Calculated properties

## orthorhombic Ag2SiO3 [P212121, no. 19]
DFT (PBEsol) results
calculated band-gap energy: 0.56 eV

## Hf2PtS6 [R-3]
PBEsol0 results
calculated band-gap energy: 2.77 eV

## orthorhombic YbRbI3 [Pnma, no. 62]
r2SCAN+rVV10 results
calculated band-gap energy: 0.88 eV

## hexagonal KGeSb [P63mc, no. 186]
HISS results
calculated band-gap energy: 1.04 eV

## orthorhombic In4AuLiBa2 [Amm2, no. 38]
r2SCAN+SOC results
calculated band-gap energy: 0.00 eV

## orthorhombic BeZnTe2 [Pna21, no. 33]
hybrid DFT (HSE06) results
calculated band-gap energy: 2.76 eV

## monoclinic RbCsSiOSeS [C2/m, no. 12]
r2SCAN+rVV10 results
calculated band-gap energy: 3.51 eV

## La [I4/mmm]
PBEsol+SOC results
calculated band-gap energy: 0.00 eV
measured: La (phase not stated): band gap 0 eV (a metal, no gap)

## hexagonal InAg2Ca [P63/mmc, no. 194]
DFT (r2SCAN) results
calculated band-gap energy: 0.00 eV

## Ca2MgSi2O7 [P-421m]
GW (G0W0 from r2SCAN) results
calculated band-gap energy: 7.71 eV
measured: optical gap 7.0 eV (roughly, between 10 K and room temperature, from the excitation spectra of Eu²⁺)

## monoclinic ordered Ba2Sn0.5Ge0.5Bi2 [Cm, no. 8]
GAM results
calculated band-gap energy: 0.00 eV

## tetragonal Sn2NiAuBa [P4/nmm, no. 129]
hybrid DFT (HSE06) results
calculated band-gap energy: 0.00 eV

## monoclinic Sc4BaSi5O17 [P21/m, no. 11]
hybrid DFT (HSE06) results
calculated band-gap energy: 6.44 eV

## tetragonal AlPd2Hf [P4/mmm, no. 123]
M06-SX results
calculated band-gap energy: 0.00 eV
measured: AlPd2Hf (L2_1, Fm-3m): band gap 0 eV (a metal, no gap)

## orthorhombic MoTiV2S8 [Pmm2, no. 25]
HSE06+D3(BJ) results
calculated band-gap energy: 0.00 eV

## trigonal Al2Ca2Se3Te2 [P-3m1, no. 164]
MGGAC results
calculated band-gap energy: 2.65 eV

## tetragonal AuCuPt4Co2 [P4mm, no. 99]
DFT (r2SCAN) results
calculated band-gap energy: 0.00 eV

## monoclinic ordered BeBr1.5I0.5 [Cm, no. 8]
revM11 results
calculated band-gap energy: 10.20 eV

## monoclinic TeS3O8 [C2, no. 5]
hybrid DFT (HSE06) results
calculated band-gap energy: 3.71 eV

## InIr2Ca2, (100)-oriented film, around 10 Å in thickness, indices relative to the ordered structure's axes, outermost Ca exchanged for Y
WC results
calculated band-gap energy: 0.00 eV

## Ba4Pd2PtO10 [P21/c]
hybrid DFT (HSE06) results
calculated band-gap energy: 2.34 eV

## monoclinic C12H14Cl2N4Pd2 [P21/c, no. 14]
r2SCAN+rVV10 results
calculated band-gap energy: 1.39 eV

## monoclinic HgAg2GeTeS3 [Cm, no. 8]
hybrid DFT (HSE06) results
calculated band-gap energy: 0.79 eV

## ZnCrTiS4 [Imma]
hybrid DFT (HSE06) results
calculated band-gap energy: 1.51 eV